Compound & Space group & System & Functional & Remark & Result \\
\hline
Sn$_3$Bi$_2$ & Immm & - & r2SCAN+rVV10 & - & density ρ 8.72 g/cm3 \\
Sc$_8$Co$_2$Ru & C2/m & - & r2SCAN meta-GGA & - & calculated VBM–CBM gap 0.00 eV \\
CuGaTeSe & Cc & interstitial H & r2SCAN+rVV10 with HSE06 band edges & further charges may be stable & (-/+) CTL above the VBM 0.66 eV; (-/+) CTL below the CBM 0.70 eV \\
junction between InAs and GaAs$_{0.25}$Sb$_{0.75}$, strained to InAs (001) & - & - & HSE06 + spin-orbit coupling & - & conduction band discontinuity ΔE$_c$ (positive if higher in GaAs$_{0.25}$Sb$_{0.75}$) 0.596 eV; valence band discontinuity ΔE$_v$ (positive if higher in InAs) -0.519 eV; calculated band gap E$_g$ of InAs 0.300 eV; calculated band gap E$_g$ of GaAs$_{0.25}$Sb$_{0.75}$ 0.377 eV \\
CdSbP & C2 & - & r2SCAN + spin-orbit coupling & The undoped crystal's own electrons and holes change the coefficient by 10 μV/K or more up to 10¹⁸ per cm³ at 600 K and up to 10¹⁹ at 900 K, and the second set's often at heavier doping and lower temperature too. Those values hang on the gap, and on giving electrons and holes the same relaxation time. r2SCAN usually makes a gap too narrow. HSE06 gives these bands a gap of 0.69 eV & intrinsic thermopower at room temperature 173 μV K⁻¹; intrinsic thermopower at 600 K 59 μV K⁻¹; intrinsic thermopower at 900 K 0 μV K⁻¹ \\
ordered CsAl$_{0.5}$Ga$_{0.5}$C$_2$O$_6$ & P$\bar{1}$ & +2% uniaxial strain along [100] & DFT (PBEsol) & - & mean atomic volume 13.4 A^3/atom \\
V(SO$_4$)$_2$Cl & C2/m & - & r2SCAN+rVV10 & - & in-plane m$_e$* 1.9 m_0; DOS effective mass m$_d$* of the conduction band 5.6 m_0; CB effective density of states at room temperature 3.3e+20 per cm³; energy of the next same-spin conduction band above the lowest conduction band 0.00 eV; opposite-spin CB edge relative to the overall CB minimum 0.62 eV; hole effective mass 7.0 m_0 \\
Si$_{0.73}$Al$_{0.27}$O$_{1.36}$N$_{0.34}$ glass & - & - & r2SCAN+rVV10 & a learned potential made the glass & density ρ 2.61 g/cm3 \\
CdBiAsO$_5$ & P$\bar{1}$ & - & SCAN+rVV10 & - & m$_e$* 1.17 m_0 \\
AgNb$_2$F$_{12}$ & P$\bar{1}$ & - & r2SCAN+rVV10 & - & vibrational contribution to the free energy at 50 K 53 meV atom⁻¹; vibrational contribution to the free energy at 100 K 49 meV atom⁻¹; vibrational contribution to the free energy at 200 K 34 meV atom⁻¹; vibrational contribution to the free energy at 298 K 9 meV atom⁻¹; vibrational contribution to the free energy at 600 K -103 meV atom⁻¹; vibrational contribution to the free energy at 1000 K -309 meV atom⁻¹ \\
Li2CaPuS4 & I-4m2 & - & r2SCAN shifted to the HSE06 gap & - & n(E ⊥ c) at 589 nm 2.84; RI at 589 nm (along c) 3.01 \\
YScMgCo & P4mm & - & r2SCAN + spin-orbit coupling & - & orbital moment μ$_L$ of Sc for spins parallel to the c axis -0.004 μ_B; orbital moment μ$_L$ of Co for spins parallel to the c axis 0.049 μ_B; scandium orbital moment m$_{orb}$ for S ∥ a -0.003 μ_B; cobalt orbital moment m$_{orb}$ for S ∥ a 0.052 μ_B \\
RbAu2F7 & C2/c & - & r2SCAN meta-GGA & - & m$_e$* (17° from a*) 1.1 m_0; electron m* at 17° relative to the c axis 24 m_0 \\
Sc2PdS & Cmcm & (010) surface & r2SCAN+rVV10 & - & E$_{vac}$ − E$_F$ 3.07 eV \\
Na4Rh3VS8 & R-3m & - & r2SCAN meta-GGA & - & Rh 4d PDOS per atom integrated over occupied states 7.8; centroid of the occupied Rh 4d PDOS (E$_{VBM}$ = 0) -2.48 eV; V 3d PDOS per atom integrated over occupied states 3.6; centroid of the occupied V 3d PDOS (E$_{VBM}$ = 0) -1.67 eV; S 3p PDOS per atom integrated over occupied states 4.7; centroid of the occupied S 3p PDOS (E$_{VBM}$ = 0) -3.26 eV \\
Mo$_2$Zn$_9$Ga$_3$ & P$\bar{3}$m1 & - & r2SCAN meta-GGA & - & L* 70; CIELAB a* (+ red, − green) 1; b* -9; chroma in the CIE L*a*b* colour space 9 \\
Cs$_2$LiVF$_6$ & C2/m & - & r2SCAN+U & - & electron effective mass along c 35 m_0 \\
stannite Cu$_2$CdSiTe$_4$ & I$\bar{4}$2m & electrons as charge carriers & r2SCAN + spin-orbit coupling & The undoped crystal's own electrons and holes change the coefficient by 10 μV/K or more up to 10¹⁹ per cm³ at 900 K, and the second set's often at heavier doping and lower temperature too. Those values hang on the gap, and on giving electrons and holes the same relaxation time. r2SCAN usually makes a gap too narrow. HSE06 gives these bands a gap of 1.10 eV & (S²σ/τ)_max at room temperature 5.1 ×10¹⁰ W/(m K² s); (S²σ/τ)_max at T = 600 K 14 ×10¹⁰ W/(m K² s); (S²σ/τ)_max at T = 900 K 24 ×10¹⁰ W/(m K² s) \\
Fe$_5$Si & Cmmm & - & r2SCAN meta-GGA & - & Im ε$_{inter}$ at ħω = 0.5 eV 73; Im ε$_{inter}$ at ħω = 0.75 eV 42; Im ε$_{inter}$ at ħω = 1 eV 30; Im ε$_{inter}$ at ħω = 1.25 eV 27; Im ε$_{inter}$ at ħω = 1.5 eV 24; Im ε$_{inter}$ at ħω = 2 eV 19 \\
CaLaIr$_4$Si$_4$ & P4/mmm & - & r2SCAN meta-GGA & - & free-carrier plasma frequency 4.11 eV; RMS Fermi velocity 6.07 ×10⁵ m/s; ρ$_0$ × λ 18.4 ×10⁻¹⁶ Ω m²; lowest plasma frequency ω$_p$ 3.59 eV; largest principal value of ω$_p$ 5.00 eV; product of resistivity and electron mean free path along the most favourable axis 12.6 ×10⁻¹⁶ Ω m² \\
PbPdF$_5$ & C2/c & - & r2SCAN meta-GGA & - & NN Pd–F separation 1.94 angstrom; NN Pb–F separation 2.45 angstrom \\
GaAl$_2$Bi$_3$ & Pmn2$_1$ & on the lattice of GaAl2Sb3 & HSE06 hybrid DFT & - & calculated minimum direct band gap 0.369 eV \\
ordered CdSe$_{0.5}$S$_{0.5}$ & P3m1 & - & r2SCAN+rVV10 & - & hole effective mass in the ab plane 0.78 m_0; c-axis hole mass m$_h$,c 2.1 m_0 \\
GeN$_3$Cl & P2$_1$/m & on the lattice of PbN3Cl & DFT (PBEsol) & - & calculated minimum direct band gap 2.413 eV \\
amorphous La2O3 & - & interstitial Pt, mean over sites & HSE06 hybrid DFT & this method failed its lab check; a learned potential made the glass & Hubbard correlation energy U_eff of the center with charge +3 -0.04 eV; Hubbard correlation energy U_eff of the center with charge +2 1.75 eV; Hubbard correlation energy U_eff of the center with charge +1 -1.07 eV; Hubbard correlation energy U_eff of the center with charge 0 2.40 eV \\
zinc silicate & Pbca & - & a hybrid's calculation of manganese's light (HSE06 ΔSCF on r2SCAN+U's structure, scaled to measurement) & - & Mn²⁺ photoluminescence (PL) energy 2.306 eV \\
BaPdPtAl$_5$ & Imm2 & - & r2SCAN meta-GGA & - & Ba 5p PDOS per atom integrated over occupied states 5.9; centre of gravity of the occupied Ba 5p states with respect to the Fermi energy -13.25 eV; Pd 4d PDOS per atom integrated over occupied states 9.3; centre of gravity of the occupied Pd 4d states with respect to the Fermi energy -4.23 eV; Pt 5d PDOS per atom integrated over occupied states 9.1; centre of gravity of the occupied Pt 5d states with respect to the Fermi energy -4.38 eV \\
TiNb$_2$Zn$_6$ & P6/mmm & - & r2SCAN meta-GGA & - & DOS at E$_F$ 0.42 per eV per atom \\
Mg3ZnGe2O8 & R-3m & - & PET-OMAD-S (machine-learned potential) & - & bulk modulus 171 GPa \\
cubic germanium telluride & Fm$\bar{3}$m & - & HSE06 + spin-orbit coupling & - & n$_i$ at room temperature 8.8e+15 per cm³; n$_i$ at 600 K 1.1e+18 per cm³; n$_i$ at 900 K 9.8e+18 per cm³ \\
HfVMn & Amm2 & - & r2SCAN meta-GGA & - & DOS at E$_F$ 0.92 per eV per atom \\
chalcopyrite CdSiSb$_2$ & - & Cd-on-Sb antisite defect ($\mathrm{Cd_{Sb}}$), in the growth that favours it most & r2SCAN+rVV10 with HSE06 band edges & - & formation energy E$_f$ of the defect with charge +2 for a Fermi level at the top of the valence band 1.74 eV; formation energy E$_f$ of the defect with charge +1 for a Fermi level at the top of the valence band 1.25 eV; formation energy E$_f$ of the defect with charge 0 for a Fermi level at the top of the valence band 1.60 eV; formation energy E$_f$ of the defect with charge -1 for a Fermi level at the top of the valence band 2.01 eV; formation energy E$_f$ of the defect with charge -2 for a Fermi level at the top of the valence band 3.08 eV; formation energy E$_f$ of the defect with charge -3 for a Fermi level at the top of the valence band 4.67 eV \\